Computed values

wolframite-type scandium orthoniobate in P2/c
functional: GW (G0W0 from r²SCAN)
computed energy band gap: 5.27 eV
measured: band gap 4.8 eV (monoclinic wolframite-type, powder, UV-vis diffuse reflectance)

Ti5Ta4N7 in R-3m
functional: r2SCAN
computed energy band gap: 0.00 eV

La0.125Bi1.875S3 in Pnma, random alloy
functional: HSE06
computed energy band gap: 2.05 eV

HfNiSi2 in Pmn21, with the lattice vectors of NiPtSi2
functional: BEEF-vdW
computed energy band gap: 0.00 eV

KBaZnAlTe4 in I222
functional: HSE06
computed energy band gap: 2.30 eV

Ca7SnNb8F48 in Cm
functional: HSE06
computed energy band gap: 2.01 eV

Ru4IrGa5 in P4/mmm
functional: r2SCAN
computed energy band gap: 0.00 eV

CaIn2SnBi2 in Pmc21
functional: HSE06
computed energy band gap: 0.00 eV

CrRh2 in Pnma
functional: PBEsol
computed energy band gap: 0.00 eV

Na3Y3NpS8 in R-3m
functional: HSE06
computed energy band gap: 3.08 eV

CuAg2SnTe4 in I-42m
functional: WC
computed energy band gap: 0.00 eV

InB3N4 in Amm2, (010)-plane biaxial strain: +1.5%, cell clamped out of plane
functional: B1WC
computed energy band gap: 1.92 eV